DFT results

| compound | symmetry | case | theory | remark | result | measured |
|---|---|---|---|---|---|---|
| fibrous red P | - | at 600 K | r²SCAN+rVV10 | - | κ_L,a 2.0 W/m-K; κ_ph ∥ b 5.7 W/m-K; κ_L along c 1.8 W/m-K | - |
| Ti4C3S | P63/mmc | - | r2SCAN | - | mass per unit volume 4.77 g/cm3; E_hull (compound itself excluded from the hull) 11 meV per atom; cohesive energy 6.76 eV per atom; DOS at E_F 0.20 per eV per atom | - |
| C10H21ClCuN3Si | P-1 | - | r²SCAN+rVV10 shifted to the HSE06 gap | - | long-wavelength index of refraction 1.67; high-frequency relative permittivity 2.79; RI at 589 nm 1.69; long-wavelength birefringence 0.092; refractive-index anisotropy at 589 nm 0.101; Abbe number 43 | - |
| titanium telluride Ti3Te | Pm-3n | - | r2SCAN | - | N(E_F) including spin-orbit coupling 1.19 per eV per atom | - |
| C12H12Eu2O16 | P-1 | - | r²SCAN+rVV10 | - | single-crystal elastic constant C44 24.6 GPa; single-crystal elastic constant C55 22.9 GPa; single-crystal elastic constant C66 18.3 GPa; single-crystal elastic constant C14 12.6 GPa; single-crystal elastic constant C15 4.9 GPa; single-crystal elastic constant C16 7.7 GPa | - |
| Ho2SeS2 | Fddd | temperature: 300 | HSE06 | - | lattice thermal conductivity along the most conductive direction at 300 K from the Boltzmann transport equation with HSE06 3.24 W/m-K; κ_L,avg (300 K, isotopically pure, BTE, HSE06) 3.08 W/m-K; fractional four-phonon scattering rate Γ_4/Γ_tot of heat-carrying phonons at 300 K from the HSE06 Boltzmann transport equation (BTE) 4.3 %; Λ_50 at 300 K (phonon BTE, HSE06) 58.8 nm; a-axis lattice thermal conductivity at 300 K (BTE, HSE06) 3.02 W/m-K; phononic thermal conductivity κ_ph parallel to the crystallographic b axis at 300 K from the BTE at the HSE06 level 3.24 W/m-K | - |
| Na2Cl3F6 | C2/c | - | r2SCAN | - | mean Na Bader volume 8.4 Å³; mean Cl Bader volume 22.8 Å³; mean F Bader volume 16.0 Å³ | - |
| AgSrTeF | P4/nmm | - | r2SCAN | - | EFG V_zz (Te) 13.5 ×10²¹ V/m²; (V_xx − V_yy)/V_zz at the Te site 0.00; EFG V_zz (F) -0.72 ×10²¹ V/m²; (V_xx − V_yy)/V_zz at the F site 0.00 | - |
| I4/mmm MoSi2(001) on I4/m XeIF7(001) | - | - | r²SCAN+rVV10 | this method failed a lab check: work of separation | W_sep 3.59 J/m2 | - |
| intermetallic Ni3PdCu | C2/m | - | r2SCAN | - | atomic volume 11.7 Å3/atom | - |
| copper silicide Cu2Si3 | P-3m1 | - | PET-OMAD-S (machine-learned potential) | without LO-TO splitting | highest optical phonon frequency at Γ 336 1/cm | - |
| cubic Pd (111)/monoclinic ScNbO4 (110) interface | - | - | r²SCAN+rVV10 with HSE06 band edges | this method failed a lab check: a barrier's change between two metals on one substrate | electron barrier height 1.84 eV; hole barrier height 3.30 eV | - |
| Li6Te2S | I4/mmm | - | r2SCAN | - | splitting of the top two valence bands 0.00 eV | - |
| Zr2Ru5InB2 | P4/mbm | - | r2SCAN | - | imaginary part of the dielectric constant due to interband transitions at 3 eV 23; imaginary part of the dielectric constant due to interband transitions at 5 eV 13 | - |
| Zr6C2B | P-31m | - | LDA (VWN) | - | electronic DOS in a window of about ±0.2 eV centered on the Fermi energy 0.792 states/eV per atom | - |
| barium lutetium selenide BaLu2Se4 | Pnma | - | r²SCAN+rVV10 | - | mean Ba Bader volume 26.3 Å³; mean Lu Bader volume 14.7 Å³; mean Se Bader volume 34.1 Å³ | - |
| Sr2PdNiAs4 | Pm | - | PBEsol | - | length of lattice vector a 4.431 Å; b 4.441 Å; c-axis lattice parameter 8.612 Å | - |
| HoPo | Fm-3m | - | r²SCAN+rVV10 | - | reflectivity for light of wavelength 450 nm 21 %; reflectivity for light of wavelength 550 nm 21 %; reflectivity for light of wavelength 633 nm 40 %; reflectivity for light of wavelength 650 nm 43 % | - |
| silver copper sulfide AgCuS2 | Pmmm | - | r2SCAN | - | Bader partial charge averaged over Ag sites 0.49 e; Bader partial charge averaged over Cu sites 0.66 e; Bader partial charge averaged over S sites -0.58 e | - |
| rubidium lead neptunium chloride RbPb2NpCl8 | P2/m | - | r²SCAN+U | - | E above hull 69 meV per atom; mass per unit volume 4.17 g/cm3 | - |
| double perovskite ReZnBa2O6 | - | - | r2SCAN | - | single-crystal elastic constant C11 201 GPa; single-crystal elastic constant C12 118 GPa; single-crystal elastic constant C44 65.1 GPa | - |
| NiRb2Br4Cl2 | I4/mmm | - | r²SCAN+U+rVV10 | - | NN Ni–Cl separation 2.27 Å; NN Ni–Br separation 2.45 Å; NN Rb–Cl separation 3.46 Å | - |
| Mg3MnPd12 | P4/mmm | - | r2SCAN | - | unscreened plasma frequency 4.93 eV; rms Fermi velocity ⟨v_F²⟩^(1/2) 3.93 ×10⁵ m/s; ρ_0λ product 9.95 ×10⁻¹⁶ Ω m²; minimum plasma frequency 4.62 eV; Drude plasma energy (maximum over directions) 5.08 eV; ρλ product along the best axis 9.53 ×10⁻¹⁶ Ω m² | - |
| YVO4 | I41/amd | - | PBEsol | - | average lattice thermal conductivity at 300 K 8.578 W/m-K; phonon thermal conductivity κ_ph in the plane normal to c at 300 K 7.551 W/m-K; phonon thermal conductivity along the c-axis at 300 K 10.63 W/m-K; average lattice thermal conductivity of the isotopically pure crystal at 300 K 8.586 W/m-K | thermal conductivity 7 W/(m K) (single crystal, along a, undoped, approximate literature average), thermal conductivity 8.9 W/(m K) (in the basal plane, 295 K, quasi-one-dimensional flash method), thermal conductivity 12.1 W/(m K) (along c, 295 K, quasi-one-dimensional flash method) |
| intermetallic Sc2Pd3Sn | P-3m1 | - | r2SCAN | - | reflectivity for light of wavelength 450 nm 33 %; reflectivity for light of wavelength 550 nm 39 %; reflectivity for light of wavelength 633 nm 45 %; reflectivity for light of wavelength 650 nm 46 % | - |
| cobalt uranium oxide CoU2O6 | P321 | at 600 K | r²SCAN+U | - | lattice component of thermal conductivity (κ_l) 2.8 W/m-K; κ_L (isotopically pure) 2.8 W/m-K; phonon thermal conductivity κ_ph in grains of size 100 nm 2.3 W/m-K; lattice thermal diffusivity 0.94 mm²/s; C_V/V 2.92 MJ/(m³ K); heat-capacity-weighted relative anharmonic linewidth (% of phonon frequency) 5.2 | - |
| Dy2Co(SO4)2(TeO3)2 | P-1 | - | r²SCAN+U | - | single-crystal elastic constant C11 108 GPa; single-crystal elastic constant C12 24.0 GPa; single-crystal elastic constant C13 40.0 GPa; single-crystal elastic constant C22 108 GPa; single-crystal elastic constant C23 38.0 GPa; single-crystal elastic constant C33 81.4 GPa | - |
| Mo5GeB2 | I4/mcm | - | r2SCAN | - | EFG V_zz (Ge) 4.16 ×10²¹ V/m²; (V_xx − V_yy)/V_zz at the Ge site 0.00; abs(C_Q) for Ge 19.7 MHz; highest NQR transition frequency for Ge 3.29 MHz; EFG V_zz (B) 0.62 ×10²¹ V/m²; (V_xx − V_yy)/V_zz at the B site 0.18 | - |
| tetragonal Heusler SnFeRh2 | - | - | r2SCAN | - | rhodium 4d occupation number per atom 8.5; occupied Rh 4d band centre relative to E_F -2.94 eV; iron 3d occupation number per atom 6.4; occupied Fe 3d band centre relative to E_F -3.94 eV; tin 5s occupation number per atom 1.3; occupied Sn 5s band centre relative to E_F -8.93 eV | - |
| ZrH2S | R3m | - | r2SCAN | - | E above hull 0.0 meV per atom; cohesive energy 4.36 eV per atom; mass per unit volume 4.59 g/cm3 | - |
| P4/nmm BiOBr(001) on Cmc21 Sr2Nb2O7(010) | - | - | r²SCAN+rVV10 | - | W_sep 0.357 J/m2; shortest interatomic distance across the interface 3.18 Å; interface dipole 0.0419 eV | - |
| tetragonal Nb3Si2 (110)/monoclinic Te2O5 (001) interface | - | - | r²SCAN+rVV10 | this method failed a lab check: work of separation | W_sep 3.00 J/m2 | - |